DFT results

At the r²SCAN, quasi-harmonic to first order, at constant pressure, with the electrons' part, if any level, Sc2NiOs3 [R-3m] shows a heat capacity at constant pressure at 300 K (r2SCAN) of 145.2 J/(mol K). According to PBEsol+DMFT, a (10-11) film of CoNi2Al2 (about 9 Å thick (on the ordered crystal's own axes), with Si for the outermost Al) has a γ_el of 19.930 mJ/(mol K²). At the r2SCAN level, ScRh4Zn8 [I4/mmm, tetragonal] shows an energy above hull (E_hull) of 89 meV/atom, a crystal binding energy relative to isolated atoms of 3.32 eV/atom, a total DOS at the Fermi energy of 0.34 per eV per atom, a γ_bare of 10.4 mJ/(mol K²) and a D_calc of 8.31 g/cc. According to r²SCAN, harmonic, at constant volume, PtGe3O8 [P-421m, tetragonal] has a C_V(298 K) from r2SCAN harmonic phonons of 204 J/(mol K). At the r²SCAN+rVV10 level, LaScSb [P4/nmm, tetragonal] shows an energy above hull (E_hull) of 7 meV/atom, a crystal binding energy relative to isolated atoms of 4.78 eV/atom, a total DOS at the Fermi energy of 0.56 per eV per atom, a γ_bare of 3.96 mJ/(mol K²), a D_calc of 5.96 g/cc and a heat of formation with spin-orbit effects included of -1.037 eV/atom. According to r2SCAN, Hf6SnBi [Pm-3, cubic] has an energy above hull (E_hull) of 75 meV/atom, a crystal binding energy relative to isolated atoms of 5.61 eV/atom, a total DOS at the Fermi energy of 1.20 per eV per atom, a γ_bare of 22.64 mJ/(mol K²), a D_calc of 13.24 g/cc and a heat of formation with spin-orbit effects included of -0.132 eV/atom. At the PBEsol+DMFT level, HfFe4Zn [F-43m, cubic] shows a γ_el of 79.44 mJ/(mol K²). At the r²SCAN+U level, Zn2CoWO6 [R3, rhombohedral] shows a phonon entropy S_ph(50 K) of 18 J/(mol K), a phonon entropy S_ph(100 K) of 59 J/(mol K), a phonon entropy S_ph(200 K) of 144 J/(mol K), a phonon entropy S_ph(298 K) of 214 J/(mol K), a phonon entropy S_ph(600 K) of 366 J/(mol K) and a phonon entropy S_ph(1000 K) of 487 J/(mol K). At the r²SCAN, harmonic, at constant volume level, MgAuIn [F-43m, cubic] shows a C_V(298 K) from r2SCAN harmonic phonons of 72.0 J/(mol K). According to r2SCAN, TiTaMn2 [Fm-3m, cubic] has an energy above hull (E_hull) of 4 meV/atom, a crystal binding energy relative to isolated atoms of 4.90 eV/atom, a total DOS at the Fermi energy of 0.51 per eV per atom, a γ_bare of 4.76 mJ/(mol K²), a D_calc of 10.32 g/cc and a heat of formation with spin-orbit effects included of -0.133 eV/atom. At the PBEsol+DMFT level, Ni2AgSn4 [R-3m, rhombohedral] shows a γ_el of 6.769 mJ/(mol K²). According to PBEsol+DMFT, Zr3Co2Au [P4/mmm, tetragonal] has a γ_el of 24.744 mJ/(mol K²). According to r²SCAN+DMFT at 600 K with a fixed double counting, beta-V3S has a spectral weight on magnetic ions normalised to the total at the poorer edge of the DMFT energy gap, assigned 0 if there is no gap or a broad band sets it of 0.00 % and an electronic heat capacity coefficient by DMFT of 6.4 mJ/(mol K²). At the r2SCAN level, WMo11 [Immm, orthorhombic] shows an energy above hull (E_hull) of 1 meV/atom, a crystal binding energy relative to isolated atoms of 5.83 eV/atom, a total DOS at the Fermi energy of 0.53 per eV per atom, a γ_bare of 14.9 mJ/(mol K²), a D_calc of 10.96 g/cc and a heat of formation with spin-orbit effects included of 0.002 eV/atom. According to PBEsol+DMFT, RuO2 [Pa-3] has a γ_el of 9.435 mJ/(mol K²). When RuO2 (P42/mnm) is measured, the Sommerfeld coefficient is 5.13 mJ/(mol K²) (from 1.1 to 10 K, from the heat capacity, on a single crystal). According to PBEsol+DMFT, AgNiI4 [C2, monoclinic] has a γ_el of 25.284 mJ/(mol K²). According to r2SCAN, MoSb2Se [P21/c] has an energy above hull (E_hull) of 0.0 meV/atom, a crystal binding energy relative to isolated atoms of 3.63 eV/atom, a total DOS at the Fermi energy of 0.22 per eV per atom, a γ_bare of 2.04 mJ/(mol K²), a D_calc of 6.84 g/cc and a heat of formation with spin-orbit effects included of -0.312 eV/atom. According to r2SCAN, PrFe4B4 [P42/n, tetragonal] has an energy above hull (E_hull) of 53 meV/atom, a total DOS at the Fermi energy of 0.43 per eV per atom, a γ_bare of 9.09 mJ/(mol K²), a D_calc of 6.86 g/cc and a M_tot (excl. 4f) of 0.00 μB per formula unit. At the r²SCAN+rVV10 level, thorium nitride iodide (ThNI) [P4/nmm, tetragonal] shows a C_v(50 K) of 27.9 J/(mol K), a C_v(100 K) of 43.8 J/(mol K), a C_v(200 K) of 57.9 J/(mol K), a C_v(298 K) of 65.1 J/(mol K), a C_v(600 K) of 72.0 J/(mol K) and a C_v(1000 K) of 73.8 J/(mol K). At the PET-OMAD-S (machine-learned potential) level, MgY2Al [Fm-3m] shows a min. optical phonon freq. at Γ (imag. as negative) of 151.6 1/cm, an average linear CTE at 300 K of 13.84 10⁻⁶/K, a Grüneisen constant γ at 300 K of 1.307, a C_p at 300 K of 95.68 J/(mol K) and an absolute entropy at 298.15 K of 137.04 J/(mol K). At the PET-MAD, harmonic, at constant volume, on a structure that the potential relaxed and DFT didn't level, Ca3ZrO5 [C2/m, monoclinic] shows a constant-volume heat capacity C_V at 298 K (MLIP, harmonic approximation) of 181.8 J/(mol K). At the r2SCAN level, mercury tetraborate (HgB4O7) [Pmn21, orthorhombic] shows a phonon entropy S_ph(50 K) of 13 J/(mol K), a phonon entropy S_ph(100 K) of 36 J/(mol K), a phonon entropy S_ph(200 K) of 86 J/(mol K), a phonon entropy S_ph(298 K) of 137 J/(mol K), a phonon entropy S_ph(600 K) of 276 J/(mol K) and a phonon entropy S_ph(1000 K) of 409 J/(mol K). According to r2SCAN, CaFeSi2 [P21/m, monoclinic] has an energy above hull (E_hull) of 41 meV/atom, a crystal binding energy relative to isolated atoms of 4.42 eV/atom, a total DOS at the Fermi energy of 0.39 per eV per atom, a γ_bare of 3.72 mJ/(mol K²) and a D_calc of 3.68 g/cc. At the PBEsol+DMFT level, Ag8Ni [I4/mmm, tetragonal] shows a γ_el of 10.233 mJ/(mol K²).